Simulation summary

lithium bismuth sulfide (Li$_{5}$BiS$_{4}$) (P2$_{1}$/m, monoclinic) by r2SCAN+rVV10 => crystal density 3.36 g/cm³, cohesive energy per atom 3.52 eV per atom
sodium cobalt aluminum fluoride (NaCoAlF$_{6}$) (R3, rhombohedral) by r2SCAN+U => enthalpy of formation -3.17 eV per atom
AlSrSiH (P3m1, trigonal) by LDA => calculated band gap 0.37 eV [experiment: band gap = 0.63 eV (powder, optical absorption)]
ErAlB4 (Pbam), interstitial H by r2SCAN (remark: 4f moments left out) => single-atom hydrogen binding energy in the host -1.41 eV, volume change on inserting one H atom 2.8 Å3, total magnetic moment of the cell with one extra H atom relative to the pristine cell 0.00 μ_B
HgAs$_{2}$O$_{6}$ (P6$_{3}$/mcm, hexagonal) by r2SCAN => electronic dielectric permittivity ε$_{el}$ (r2SCAN meta-GGA) 4.31
Rb2CuRhCl6 (P-3m1) by HSEsol => magnetic moment per atom 0.00 μB per atom
sodium beryllium arsenide (NaBeAs) (P4/nmm, tetragonal) by PBEsol, at 300 K with vibrations => PBEsol volume at 300 K including vibrational effects 17.45 Å³ per atom [experiment: NaBeAs (P63/mmc): volume = 18.85 Å³/atom (diffraction)]
lithium lead bromide (LiPbBr$_{3}$) (R3c, rhombohedral) by r2SCAN => crystal density 5.07 g/cm³, decomposition energy (negative if stable) 19 meV atom⁻¹, cohesive energy per atom 3.00 eV per atom
H$_{3}$C–Si–CH$_{2}$–Si–H dimer under +1.5% strain by PBE => sum of the strain and steric energies 0.41 eV per dimer, IP 3.77 eV
CaMgSi (Pnma) by LAK => calculated E$_{g}$ (direct) 1.05 eV [experiment: band gap = 0.26 eV (photoemission)]
alpha-SnO (P4/nmm), sheet, 1 layer by r2SCAN+rVV10 => cleavage energy E$_{cl}$ 0.50 J m⁻²
AlB2-type vanadium diboride (P6/mmm, hexagonal) by LDA => D(E) averaged from about 0.2 eV below to about 0.2 eV above E$_{F}$ 0.394 states/eV per atom, mean carrier speed at the Fermi energy 5.045 10⁵ m/s
ZrIn (P4/mmm) by r2SCAN => resistivity ρ at 300 K 15.2 μΩ cm
Ca-Ni-Zn compound CaNi$_{2}$Zn$_{3}$ (P6/mmm, hexagonal) by phonons alone in r2SCAN, at 300 K => r2SCAN electron mean free path at 300 K 9.5 nm
Mo-Ru-Cu compound Mo$_{2}$RuCu (P4mm, tetragonal) by PBEsol => enthalpy of formation 0.22 eV per atom
ferroelectric lithium niobate by PBEsol => atomic volume 10.5 Å³ per atom [experiment: volume = 10.62 Å³/atom (293 K, diffraction)]
P3O2I7 (Pm) by HSE06 => calculated E$_{g}$ (direct) 2.13 eV
B3 beryllium sulfide, uniaxially strained by +3% along [111] by PBE => lowest optical phonon frequency at Γ (imaginary shown as negative) 519.0 cm-1
AlBaSiH (P3m1, trigonal) by PBEsol on HSE06 bands+SOC => mobility of holes parallel to the basal plane at T = 300 K 122.5 cm²/Vs, hole mobility along the c axis at 300 K 68.97 cm²/Vs, hole mobility along the stress direction at 300 K 68.97 cm²/Vs, mean hole mobility transverse to the applied stress at 300 K 122.5 cm²/Vs
AlBN$_{2}$ (P3m1, trigonal), uniaxially strained by -2.25% along [1$\bar{1}$00] by PET-OMat-S (machine-learned potential) => elastic strain energy 4.679 meV atom⁻¹, longitudinal stress in uniaxial tension (+) or compression (−) -8.132 GPa
ordered Sn$_{0.25}$Si$_{0.75}$ (P3m1, trigonal), +2% biaxial (0001) strain at constant perpendicular cell length by PET-MAD-S 1.6 (machine-learned potential) => elastic strain energy 9.871 meV atom⁻¹, average of the two in-plane principal stresses (tension taken as positive) 3.222 GPa
trigonal Li2PdZnGa2 (P-3m1, trigonal) by r2SCAN => modulus of rigidity (G) 37 GPa, E 96 GPa
magnesium thallium antimonide (MgTlSb) (P4/nmm, tetragonal) by derived from perturbation theory for the dielectric response (r2SCAN) => maximum refractive index n over all polarization directions 4.65, mean Born effective charge Z* of thallium 1.95 e
cesium tetrachloropalladate(II) (Cs$_{2}$PdCl$_{4}$) (P4/mmm, tetragonal) by an independent-particle absorption spectrum (r2SCAN+rVV10, shifted to HSE06's gap) => birefringence (λ = 589 nm) 0.173, refractive index at 589 nm 1.72, calculated offset of the absorption edge above E$_{g}$ 1.16 eV [experiment: Cs2PdCl4 (phase not stated): refractive index = 1.56 (at 589 nm, along c)]